When LiRhS2 in P-3m1 is calculated with r2SCANh, the calculated minimum direct band gap is 2.006 eV.
We ran DFT (r2SCAN) on orthorhombic In$_{2}$TeS in Pmn2$_{1}$ (-1% uniaxial strain along [001]) and found that its calculated minimum direct band gap is 1.591 eV.
We ran r2SCANh+SOC on tetragonal Nb$_{4}$Ir$_{4}$Ga$_{2}$BiSb in I$\bar{4}$ (+6.75% shear strain between [110] and [001]) and found that its calculated minimum direct band gap is 1.079 eV.
We ran r2SCAN+D3(BJ)-ATM on tetragonal francium rubidium tantalum oxide FrRb$_{2}$TaO$_{4}$ in I$\bar{4}$2m (+2% biaxial strain in the (001) plane, other dimensions held) and found that its calculated minimum direct band gap is 3.861 eV.
When wolframite-type ScTaO4 in P2/c (-1.2% uniaxial strain along [010]) is calculated with hybrid DFT (HSE06), the calculated minimum direct band gap is 5.760 eV.
We ran TPSSh on rhombohedral thallium indium disulfide (TlInS$_{2}$) in R3m and found that its calculated minimum direct band gap is 1.876 eV. Measurements on TlInS2 (monoclinic layered, C2/c) find a smallest direct gap of 2.28 eV (300 K, optical measurements).
We ran DFT (PBEsol) on palmierite-type strontium orthovanadate (+1.5% uniaxial strain along [1-100], other dimensions held) and found that its calculated minimum direct band gap is 3.784 eV. Experimentally, unstrained Sr3V2O8 (R-3m) has an optical gap of 3.75 eV (powder, diffuse reflectance edge).
We ran GW (G0W0@r2SCAN) on MgTiO3 in C2/m and found that its calculated minimum direct band gap is 6.565 eV. When MgTiO3 (R-3) is measured, the band gap is 3.7 eV (298 K).
We ran HISS+SOC on Pb3Cd2S5 in I4/mmm (+1.5% biaxial strain in the (100) plane) and found that its calculated minimum direct band gap is 0.885 eV and its hole conductivity effective mass (directional harmonic mean) is 0.214 m_0.
When tetragonal cadmium zinc oxide CdZn$_{3}$O$_{4}$ in P$\bar{4}$m2 (-1.5% biaxial strain in the (001) plane) is calculated with DFT (PBEsol) (remark: doubtful: the gap is so narrow that the bands may be crossed or inverted), the calculated minimum direct band gap is 0.136 eV. Experiment gives CdZn3O4 (alloy, P63mc) a band gap of 2.46 eV (film, near-band-edge luminescence).
We ran DFT (PBEsol) on cubic rubidium vanadium bromide RbVBr$_{6}$ in F$\bar{4}$3m (+4.5% uniaxial strain along [001]) (remark: doubtful: the gap is so narrow that the bands may be crossed or inverted) and found that its calculated minimum direct band gap is 0.121 eV.
When rhombohedral rubidium scandium indium chloride RbScIn$_{2}$Cl$_{6}$ in R3 is calculated with WC, the calculated minimum direct band gap is 2.783 eV.
When triclinic C$_{5}$H$_{4}$N$_{2}$O$_{3}$Se$_{2}$ in P$\bar{1}$ is calculated with r2SCAN+D4, the calculated minimum direct band gap is 2.522 eV.
We ran GW (G0W0@HSE06) on rhombohedral Mg$_{3}$ZnSTe$_{3}$ in R3m and found that its calculated minimum direct band gap is 3.095 eV.
We ran DFT (r2SCAN) on PbSnS2 in R-3m (remark: doubtful: the gap is so narrow that the bands may be crossed or inverted) and found that its calculated minimum direct band gap is 0.085 eV.
We ran GW (G0W0@PBE) on rhombohedral magnesium cadmium zinc telluride MgCdZn$_{3}$Te$_{5}$ in R3m and found that its calculated minimum direct band gap is 1.999 eV.